Calculated properties

We ran r2SCAN with HSE06 band edges on V_In in indium oxide [Pbcn] (remark: further charges may be stable) and found that its trap level E_t − E_v (3+/2+) is 0.28 eV, its trap depth E_c − E_t (3+/2+) is 2.20 eV, its trap level E_t − E_v (2+/+) is 1.04 eV, its trap depth E_c − E_t (2+/+) is 1.44 eV, its trap level E_t − E_v (+/-) is 1.65 eV and its trap depth E_c − E_t (+/-) is 0.82 eV.

We ran PET-OMat-S (machine-learned potential) on ZnAl2SnN4 [P1] and found that its cell volume per atom is 12.2 Å^3/atom.

When Ho3Ni6Ga2 [Im-3m] is calculated with DFT-r2SCAN, the room-temperature resistivity is 101.9 micro-ohm cm.

We ran DFT-r2SCAN on BaAu10In [Pmmm] and found that its unscreened Drude plasma energy is 4.54 eV, its smallest principal value of unscreened ħω_p is 3.93 eV, its plasmonic figure of merit −ε′/ε″ at 633 nm is 0.57, its solar absorptance α_s (opaque) is 35 %, its luminous transmittance of a 10 nm thick film is 35 % and its hyperbolic bandwidth is 0.00 eV.

When MgY2Al [Fm-3m] is calculated with CHGNet 0.3.0 (machine-learned potential), the cell volume per atom is 25.5 Å^3/atom.

We ran DFT-HSE06 on the (101) surface of ramsdellite TiO2 [Pnma] (ending in O over TiO, from the bulk band edges) and found that its E_vac − E_CBM is 4.60 eV. When TiO2 (phase not stated) is measured, the surface electron affinity is 4.1 eV.

When Sr3Cr2ZrO9 [C2] is calculated with r2SCAN+U, the second-order elastic constant C44 is 112 GPa, the second-order elastic constant C55 is 108 GPa, the second-order elastic constant C66 is 107 GPa, the second-order elastic constant C15 is 7.0 GPa, the second-order elastic constant C25 is -1.2 GPa and the second-order elastic constant C35 is 1.5 GPa.

When Sc2AuIn [Fm-3m] is calculated with DFT-r2SCAN, the average Bader charge of Sc is 1.54 e, the average Bader charge of Au is -1.86 e and the average Bader charge of In is -1.22 e.

We ran r2SCAN+rVV10 on Sn(NH2)2F2 [C2/m] and found that its cell volume per atom is 9.2 Å^3/atom. Measurements on it find a volume of 9.46 Å³/atom (293 K, diffraction).

We ran DFT-r2SCAN on Ni5CoS8 [F-43m] and found that its second-order elastic constant C11 is 153 GPa, its second-order elastic constant C12 is 61.8 GPa and its second-order elastic constant C44 is 52.0 GPa.

When K2Pd2Tl [R-3m] is calculated with r2SCAN+rVV10, the K 3p electron count per atom (filled states) is 6.0, the K 3p-band center vs. E_F (occupied states) is -15.56 eV, the Pd 4d electron count per atom (filled states) is 9.4, the Pd 4d-band center vs. E_F (occupied states) is -2.55 eV, the Tl 6s electron count per atom (filled states) is 1.5 and the Tl 6s-band center vs. E_F (occupied states) is -7.13 eV.

We ran DFT-r2SCAN on Y2Cr4Ge3C3 [C2/c] and found that its bulk resistivity times mean free path along the axis where the product is largest is 166 ×10⁻¹⁶ Ω m².

When NbAu4 [R-3m] is calculated with DFT-HSE06, the cell volume per atom is 17.5 Å^3/atom.

We ran DFT-PBEsol on MgO [R3m] (remark: without LO-TO splitting) and found that its highest phonon wavenumber at q = 0 (without LO–TO splitting) is 636 cm-1. In the lab, MgO (rocksalt, Fm-3m) shows a highest zone-centre phonon of 396.5 cm⁻¹ (single crystal, 295 K, infrared reflectance).

When SrAgIn4 [Cmcm] is calculated with DFT-r2SCAN, the second-order elastic constant C11 is 76.9 GPa, the second-order elastic constant C12 is 28.0 GPa, the second-order elastic constant C13 is 42.1 GPa, the second-order elastic constant C22 is 89.5 GPa, the second-order elastic constant C23 is 23.1 GPa and the second-order elastic constant C33 is 73.8 GPa.

When Rb3NaCr2Br9 [P-3m1] is calculated with r2SCAN+U+rVV10, the cell volume per atom is 29.8 Å^3/atom.

We ran DFT-r2SCAN on LiSrY2(BO3)3 [P321] and found that its cell volume per atom is 12.3 Å^3/atom.

We ran PET-OMat (a learned potential that was trained on PBE), at its own relaxed structure and not DFT's on orthorhombic calcium bromide and found that its cell volume per atom is 34.5 Å^3/atom. Experimentally, it has a volume of 32.74 Å³/atom (diffraction).

We ran r2SCAN+rVV10 shifted to the HSE06 gap on SrSe3 [P-421m] and found that its RI (long-wavelength limit) is 2.84, its high-frequency dielectric constant ε_∞ is 8.09, its index of refraction at 589 nm is 3.28, its Δn(λ → ∞) is 0.078, its Δn(589 nm) is 0.177 and its photon energy at which the direct absorption coefficient reaches 1 μm⁻¹ is 2.15 eV.

We ran DFT-r2SCAN on Bi3NbO7 [P-1] and found that its bulk-to-shear modulus ratio is 1.72, its P-wave velocity V_P is 4.21 km s⁻¹, its transverse speed of sound is 2.41 km s⁻¹, its average elastic wave velocity v_m is 2.68 km s⁻¹, its Debye temperature is 324 K and its glass limit of κ_lat is 0.83 W/(m·K).

We ran r2SCAN+rVV10 on C11H19NO6 [P-1] and found that its calculated VBM–CBM gap is 5.14 eV.

We ran DFT-r2SCAN on LaPtH5 [C2/c] and found that its volume-specific absorption cross-section σ_abs/V of a small sphere in H₂O (400–700 nm) is 13 μm²/μm³ and its volume-specific absorption cross-section σ_abs/V of a small sphere in H₂O (700–1350 nm) is 5.4 μm²/μm³.

We ran DFT-r2SCAN on La2C2Cl [C2/c] and found that its second-order elastic constant C44 is 31.5 GPa, its second-order elastic constant C55 is 30.2 GPa, its second-order elastic constant C66 is 35.7 GPa, its second-order elastic constant C15 is 2.2 GPa, its second-order elastic constant C25 is -11.6 GPa and its second-order elastic constant C35 is 14.9 GPa.

When Ti2VTe4 [Cm] is calculated with DFT-r2SCAN, the distance to the convex hull is 28 meV atom⁻¹, the cohesive energy (E_coh) is 4.08 eV/atom, the crystal density is 6.19 g/cm³ and the spin-orbit-corrected formation energy per atom is -0.773 eV/atom.

When Mg3CdSnO6 [R3m] is calculated with r2SCAN+D3(BJ), the N(E) within ~0.4 eV of E_F is 0.277 states/eV per atom.

We ran DFT-HSE06 on TaPd2In [P4/mmm] (in the ZrPd2In lattice) and found that its calculated VBM–CBM gap is 0.00 eV.

We ran PBEsol with the coupling to phonons on Sc3S4 [Cmmm] and found that its linear specific heat coefficient is 5.00 mJ/(mol K²).

When holes in Cs3CdH5 [I4/mcm] is calculated with r2SCAN+SOC, the thermoelectric power at room temperature and a carrier density of 1e+18 cm⁻³ is 476 μV K⁻¹, the thermoelectric power at room temperature and a carrier density of 1e+19 cm⁻³ is 281 μV K⁻¹, the thermoelectric power at room temperature and a carrier density of 1e+20 cm⁻³ is 113 μV K⁻¹ and the thermoelectric power at room temperature and a carrier density of 1e+21 cm⁻³ is 34 μV K⁻¹.

We ran DFT-r2SCAN on Rb3Gd(PO4)2 [P-3m1] and found that its average Bader charge of Rb is 0.88 e, its average Bader charge of Gd is 2.27 e, its average Bader charge of P is 3.86 e and its average Bader charge of O is -1.58 e.

When holes in LuRh3C [Pm-3m] is calculated with r2SCAN+SOC (remark: The undoped crystal's own electrons and holes change the coefficient by 10 μV/K or more up to 10²⁰ per cm³ at 300 K, up to 10²¹ at 600 K and up to 10²¹ at 900 K, and the second set's often at heavier doping and lower temperature too. Those values, of which some even have their sign reversed, hang on the overlap, and on giving electrons and holes the same relaxation time. r2SCAN can close a real gap. HSE06 gives these bands no gap), the thermoelectric power at 600 K and a carrier density of 1e+18 cm⁻³ is 1 μV K⁻¹, the thermoelectric power at 600 K and a carrier density of 1e+19 cm⁻³ is 2 μV K⁻¹, the thermoelectric power at 600 K and a carrier density of 1e+20 cm⁻³ is 9 μV K⁻¹ and the thermoelectric power at 600 K and a carrier density of 1e+21 cm⁻³ is 70 μV K⁻¹.

We ran DFT-r2SCAN on Ni3Cu4 [I4/mmm] and found that its N(E) within ~0.4 eV of E_F is 0.765 states/eV per atom, its near-E_F spin polarization is -37.70 % and its largest local magnetic moment (spin contribution) is 0.674 μ_B.

We ran r2SCAN+rVV10 on CBTSe [Ama2] and found that its Cu quadrupolar coupling constant C_Q (absolute value) is 9.51 MHz, its highest NQR transition frequency for Cu is 4.93 MHz, its V_zz(Sn) is -3.77 ×10²¹ V/m² and its asymmetry parameter of the electric field gradient at Sn is 0.43.